{"compound": "Fe3NiSi", "space_group": "P213", "system": "+3.6% (001) biaxial strain", "method": "PBEsol", "cell volume per atom [Å³ per atom]": 11.3}
{"compound": "CaBi2Br2", "space_group": "R-3m", "method": "r2SCAN+rVV10", "me* [mₑ]": 0.08}
{"compound": "Ti6SbTe", "space_group": "Pm-3", "method": "PET-OMAD, quasi-harmonic to first order (on a structure that the potential relaxed and DFT didn't)", "αL (directional avg., 300 K, ML potential) [ppm/°C]": 12.0, "linear thermal expansivity α averaged over 300–1000 K with a machine-learned force field [ppm/°C]": 12.5, "Grüneisen parameter γ at 300 K (MLIP)": 1.76, "linear thermal expansion coefficient along the a axis at 300 K from a machine-learning potential [ppm/°C]": 12.0, "linear thermal expansivity parallel to b at T = 300 K (machine-learned force field) [ppm/°C]": 12.0, "αc (300 K, MLIP) [ppm/°C]": 12.0}
{"compound": "CaMnN", "space_group": "P42/mmc", "method": "r2SCAN", "G [GPa]": 60, "E [GPa]": 147}
{"compound": "Cs4BaI6", "space_group": "P4/mmm", "method": "r2SCAN+rVV10", "mass per unit volume [g/cm³]": 4.64, "energy relative to the most stable decomposition products [meV atom⁻¹]": 60, "atomization energy per atom [eV per atom]": 3.11}
{"compound": "ZrSn2O6", "space_group": "P-31m", "system": "temperature: 300, grain: 20", "method": "Boltzmann equation in PET-MAD, on a structure that the potential relaxed and DFT didn't", "proportion of lattice thermal conductivity due to interband phonon tunnelling at 300 K (Boltzmann transport, machine-learned interatomic potential) [%]": 2, "MLIP-BTE ratio of four-phonon to total scattering for heat-conducting modes at T = 300 K [%]": 2, "Λ50 at 300 K (phonon BTE, MLIP) [nm]": 68.9, "κl,avg (grain size 20 nm, 300 K, MLIP-BTE) [W/(m·K)]": 5.74}
{"compound": "InB3P4", "space_group": "P-4m2", "method": "PET-OMAD-S (machine-learned potential)", "elastic constant C44 [GPa]": 80.73, "Poisson's ratio (Hill)": 0.256, "empirical Vickers hardness estimate [GPa]": 11.09, "longitudinal sound speed in the polycrystalline material [km/s]": 7.529, "isotropic aggregate VS [km/s]": 4.314, "Debye temperature from elastic wave velocities [K]": 588.4}
{"compound": "YTeSe", "space_group": "P4/nmm", "method": "r2SCAN, from the optical spectrum", "Drude plasma frequency [eV]": 5.33}
{"compound": "PbY2Br4Cl4", "space_group": "C2/m", "method": "rev-vdW-DF2", "magnetization M [μ_B/atom]": 0.00}
{"compound": "BaMgCo4O7", "space_group": "Imm2", "method": "r2SCAN+U", "magnetization M [μ_B/atom]": 0.15}
{"compound": "antiperovskite La3InN", "method": "PBEsol", "mass per unit volume [g/cm³]": 6.968, "nearest-neighbor distance averaged over all atoms [Å]": 2.743, "unit-cell parameter a [Å]": 5.066, "average La-site bond length (2 nearest neighbors) [Å]": 2.533, "experiment": "density 6.821 g/cm³ (cubic, calculated from X-ray lattice parameter), a = 5.128 Å (diffraction)"}
{"compound": "LuBi(PO4)2", "space_group": "I-4m2", "method": "r2SCAN+rVV10", "ΔEf [eV per atom]": -2.70}
{"compound": "Rb2CuInH4", "space_group": "Amm2", "method": "r2SCAN", "ΔEf [eV per atom]": 0.04}
{"compound": "Hf3Ni4Sb4", "space_group": "Amm2", "method": "r2SCAN+rVV10", "mass per unit volume [g/cm³]": 9.72, "atomization energy per atom [eV per atom]": 5.29}
{"compound": "ScMgRhPt", "space_group": "F-43m", "method": "r2SCAN", "mass per unit volume [g/cm³]": 9.53, "energy relative to the most stable decomposition products [meV atom⁻¹]": -9, "atomization energy per atom [eV per atom]": 5.22, "Fermi-level density of states [per eV per atom]": 0.42}
{"compound": "SnPbCr2O8", "space_group": "Immm", "method": "LDA", "density of states within about 0.4 eV of the Fermi energy [states/eV per atom]": 0.341, "spin polarization near the Fermi level [%]": 97.54, "maximum local spin moment [μ_B]": 1.964}
{"compound": "Li2CO3", "space_group": "Cm", "method": "r2SCAN+rVV10", "ΔEf [eV per atom]": -2.04, "experiment": "Li2CO3 (C2/c): formation enthalpy -1215.9 kJ/mol (298 K)"}
{"compound": "YIn2", "space_group": "Cmmm", "method": "phonons alone in r2SCAN, at 300 K", "electron mean free path λ at 300 K (r2SCAN) [nm]": 8.4}
{"compound": "PoTe", "space_group": "Fm-3m", "method": "r2SCAN+rVV10", "mass per unit volume [g/cm³]": 8.18, "energy relative to the most stable decomposition products [meV atom⁻¹]": 35, "atomization energy per atom [eV per atom]": 2.45, "Fermi-level density of states [per eV per atom]": 0.55}
{"compound": "layer of Al5Ga14In17N36 10 nm thick containing calcium impurities", "method": "VASP (PBE+U)", "energy level above the valence-band maximum (VBM) [eV]": 0.5801, "activation energy for electron capture [eV]": 0.471, "base-10 logarithm of the SRH lifetime τ_SRH [s]": -4.14}
{"compound": "ZnIn2S4", "space_group": "P3m1", "method": "r2SCAN", "ΔEf [eV per atom]": -0.76}
{"compound": "Y2CuGe6", "space_group": "Amm2", "method": "r2SCAN", "mass per unit volume [g/cm³]": 6.43, "energy relative to the most stable decomposition products [meV atom⁻¹]": 67, "atomization energy per atom [eV per atom]": 4.37, "Fermi-level density of states [per eV per atom]": 0.21}
{"compound": "TaSi3C2Ge2", "space_group": "Cm", "method": "LAK", "theoretical electronic band gap [eV]": 0.00}
{"compound": "FeSbO4", "space_group": "Cmmm", "method": "HSE06", "theoretical minimum direct energy gap [eV]": 3.33}